Simulation summary

Ba2 Mg1 in P4/mmm, tetragonal by r2SCAN meta-GGA -> calculated band gap 0.00 eV
BiSbO4 in Cmc21 by r2SCANh -> calculated band gap 3.61 eV
As2 Cr1 Ti1 in Pmc21, orthorhombic, on the lattice of TiMoAs2 by HSE06 hybrid DFT -> calculated band gap 0.00 eV
Cs2TiP4O13 in P-1 by HSE06 hybrid DFT -> calculated band gap 4.55 eV
BaZr2F11 in Ibam by HSE06 hybrid DFT -> calculated band gap 0.00 eV
Mg2Ir3Sn in P-3m1 by r2SCAN meta-GGA -> calculated band gap 0.00 eV
GeSi5C5Sn in P3m1, -0.8% biaxial strain in the (0001) plane by PBEsol+D3(BJ) -> calculated band gap 0.00 eV
Ti3NbC2N2 in P4mm, on the lattice of Ti3VC2N2 by HSE06 hybrid DFT -> calculated band gap 0.00 eV
Rh in Fm-3m, +1% uniaxial strain along [110] by HSE06 hybrid DFT -> calculated band gap 0.00 eV; vs experiment: unstrained Rh (Fm-3m): band gap 0 eV (a metal, no gap)
C2 Hf3 N2 Nb1 in P4mm, tetragonal by r2SCAN meta-GGA -> calculated band gap 0.00 eV
Co2 Ni1 Pt1 in I4/mmm, tetragonal, -3% biaxial strain in the (100) plane by PBEsol+DMFT -> calculated band gap 0.00 eV
K2ZrSi3O9·H2O in P212121 by HSE06 hybrid DFT -> calculated band gap 6.81 eV
Se1 Te1 Zn2 in P3m1, trigonal by PBE0 -> calculated band gap 2.12 eV; vs experiment: ZnSe0.5Te0.5 (alloy, F-43m): band gap 2.12 eV
rock-salt strontium sulfide by LDA (VWN) -> calculated band gap 2.23 eV; vs experiment: band gap 4.1 eV
chromium thiophosphate (CrPS4) in C2/m, monoclinic by r2SCAN+rVV10 -> calculated band gap 1.34 eV; vs experiment: optical gap 1.4 eV (optical absorption edge)
manganese(III) metaphosphate (MnP3O9) in P-1, triclinic by HSE06 hybrid DFT -> calculated band gap 3.34 eV
K1 Li3 Np2 S6 in C2/m, monoclinic by r2SCAN meta-GGA -> calculated band gap 0.95 eV
Ge1 Ir2 Si1 Ta2 in P-4m2, tetragonal by r2SCAN meta-GGA -> calculated band gap 0.99 eV
C1 Pb6 Si3 in I-4m2, tetragonal by HSE06 hybrid DFT -> calculated band gap 0.00 eV
CeCm4N5 in R-3m, rhombohedral by HSE06 hybrid DFT -> calculated band gap 0.00 eV
C7H5Br2NS in P21/c, monoclinic by r2SCAN+rVV10 -> calculated band gap 2.96 eV
Al1 In3 O6 in Pna21, orthorhombic by HSE06 hybrid DFT -> calculated band gap 3.19 eV
GaO in Pnnm by DD-r2SCANH with spin-orbit coupling -> calculated band gap 3.95 eV
Br3 F4 Ge4 I1 in Cm, monoclinic by DD-RSH-CAM -> calculated band gap 4.22 eV
Si2H7NS in Cc, -0.75% biaxial strain in the (001) plane by HSE06 hybrid DFT (remark: doubtful: the cells may differ in a second way, such as a distortion that only some of them made, so their differences needn't come from the stated change) -> calculated band gap 3.99 eV
Ca2 Hf1 O6 Ti1 in I4/m, tetragonal by QSGW -> calculated band gap 5.89 eV
Zr2ON2 in C2/m by HSE06 hybrid DFT -> calculated band gap 2.89 eV
PbMgSnS3 in P3m1 by r2SCAN meta-GGA -> calculated band gap 0.34 eV
InAsSe in Pnma by HSE06 hybrid DFT -> calculated band gap 1.00 eV
Mg1 Y3 in P63/mmc, hexagonal by r2SCAN meta-GGA -> calculated band gap 0.00 eV
Cl6 Sn1 Sr1 Tl2 in R3, rhombohedral by HSE06 hybrid DFT -> calculated band gap 4.00 eV
C4H21NO6 in P21/m by HSE06 hybrid DFT -> calculated band gap 6.13 eV